{"compound": "P-4m2 HgCdTe₂(100) [zincblende (110)]/Fd-3m Ge(110) interface, coincidence cell 2", "method": "r2SCAN+rVV10", "work per unit area to separate the interface into two free surfaces [J m⁻²]": 1.02, "shortest interatomic distance across the interface [Å]": 2.47, "interface dipole barrier [eV]": -0.111}
{"compound": "C₁₇H₁₈O₃S", "space_group": "P-1", "method": "r2SCAN+rVV10", "computed band-gap energy [eV]": 3.65}
{"compound": "Cs3RbCd2Sn2", "space_group": "Pm", "method": "DFT (r2SCAN)", "enthalpy of formation [eV per atom]": -0.29}
{"compound": "BaIr₂GeB", "space_group": "I4mm", "method": "DFT (r2SCAN)", "interband ε2 averaged over 800–2500 nm": 14}
{"compound": "Ca₂MgHgSb₄", "space_group": "I-4m2", "method": "DFT (r2SCAN)", "atomic volume [Å³ per atom]": 27.6}
{"compound": "ScTiB₄", "space_group": "P6/mmm", "system": "1:1 superlattice", "method": "TM", "computed band-gap energy [eV]": 0.00}
{"compound": "La₂TmInO₆", "space_group": "P2₁/c", "method": "DFT (r2SCAN)", "electron m* (∥ b) [m₀]": 0.58, "me* (9° from a*) [m₀]": 0.61, "electron effective mass in a direction tilted 9 degrees from the c axis [m₀]": 0.63}
{"compound": "KMg₄SbBi₂", "space_group": "P4/mmm", "method": "DFT (r2SCAN)", "remark": "without LO-TO splitting", "highest Γ-point phonon frequency [1/cm]": 269}
{"compound": "NH₄VBP₂O₈(OH)", "space_group": "P2₁/c", "method": "hybrid DFT (HSE06)", "largest magnitude of the magnetisation integrated over one V-centred atomic sphere [μ_B]": 1.54}
{"compound": "Cs₂Bi(CO₃)₂", "space_group": "C2/m", "method": "r2SCAN shifted to the HSE06 gap", "refractive index at 589 nm in a direction 22° from the a axis": 1.71, "index of refraction at 589 nm for light polarized 47° from the c-axis": 1.80, "b-axis refractive index at 589 nm": 2.76}
{"compound": "CeNiAs", "space_group": "P-6m2", "system": "(0001) surface, ending in NiAs over Ce", "method": "DFT (r2SCAN)", "work function Φ [eV]": 5.09}
{"compound": "BaF", "space_group": "Fddd", "method": "DFT (r2SCAN)", "mean Ba on-site force constant [N/m]": 63, "mean F on-site force constant [N/m]": 41}
{"compound": "L12 CrPt₃", "method": "r2SCAN+SOC", "average DOS within approximately ±0.2 eV of the Fermi level [states/eV per atom]": 1.204, "largest local spin magnetic moment μ_spin [μ_B]": 3.210, "largest absolute orbital contribution to an atom's magnetic moment [μ_B]": 0.151, "observed": "ordered moment 2.88 μB (for Cr, polarized neutron diffraction)"}
{"compound": "wadsleyite (Mg₂SiO₄)", "space_group": "Imma", "system": "(001)-oriented surface", "method": "DFT (r2SCAN)", "surface energy per unit area [J m⁻²]": 1.53}
{"compound": "W₂SeS₃", "space_group": "Pm", "method": "DFT (r2SCAN)", "Fröhlich-model mass m* of valence-band holes [m₀]": 0.71, "electron Fröhlich mass [m₀]": 0.57}
{"compound": "ZnInF₃(11-22) surface", "space_group": "P6₃/mmc", "method": "DFT (r2SCAN)", "surface energy per unit area [J m⁻²]": 0.33}
{"compound": "LaTiPt₂Zn", "space_group": "I-4m2", "method": "DFT (r2SCAN)", "average on-site plus induced spin moment μs per Ti [μ_B]": 0.52}
{"compound": "Lu₅Pt₄", "space_group": "Pnma", "method": "PBEsol+DMFT at 600 K with a fixed double counting, paramagnetic", "energy gap from paramagnetic DMFT [eV]": 0.0, "DMFT quasiparticle mass enhancement m*/mb": 1.01, "DMFT Sommerfeld coefficient per mole of formula units [mJ/(mol K²)]": 12.0, "DMFT instantaneous local magnetic moment [μ_B]": 0.925, "DMFT persistent local moment [μ_B]": 0.01}
{"compound": "V₃SiC", "space_group": "Pnma", "method": "DFT (r2SCAN)", "bare plasma frequency ωpl [eV]": 2.61, "root-mean-square Fermi velocity [×10⁵ m/s]": 2.45, "figure of merit ρ0λ [×10⁻¹⁶ Ω m²]": 20.5, "smallest principal plasma frequency [eV]": 2.23, "largest principal plasma frequency [eV]": 3.04, "ρ × λ (best axis) [×10⁻¹⁶ Ω m²]": 16.1}
{"compound": "NiAgIn4", "space_group": "P4/mmm", "method": "DFT-PBEsol", "average DOS within approximately ±0.2 eV of the Fermi level [states/eV per atom]": 0.366, "GH [GPa]": 27.96, "Hill Young's modulus EH [GPa]": 74.67, "elastic constant C11 [GPa]": 114.1, "elastic constant C12 [GPa]": 55.76, "elastic constant C13 [GPa]": 60.24}
{"compound": "TlTaF6", "space_group": "Fm-3m", "method": "DFT-PBEsol", "hole eff. mass (directional harmonic avg.) [m₀]": 0.902, "GH [GPa]": 4.12, "Hill Young's modulus EH [GPa]": 11.39, "elastic constant C11 [GPa]": 38.05, "elastic constant C12 [GPa]": 4.98}
{"compound": "FeGa₂S₄", "space_group": "C2/m", "method": "DFT (LDA)", "remark": "doubtful: it includes the strain energy of another functional's geometry", "enthalpy of formation [eV per atom]": -0.70}
{"compound": "PbMg₃SeTe₃", "space_group": "Pmm2", "method": "PET-MAD-S 1.6 (machine-learned potential)", "lowest zone-center optical phonon frequency (negative if imaginary) [1/cm]": 32.35}
{"compound": "Li2CoGeS4", "space_group": "Pc", "system": "As substituting for S (site 1 of 4), 1 in 16", "method": "DFT (r2SCAN)", "net spin magnetic moment per cell [μ_B]": 13, "largest local spin magnetic moment μ_spin [μ_B]": 2.412}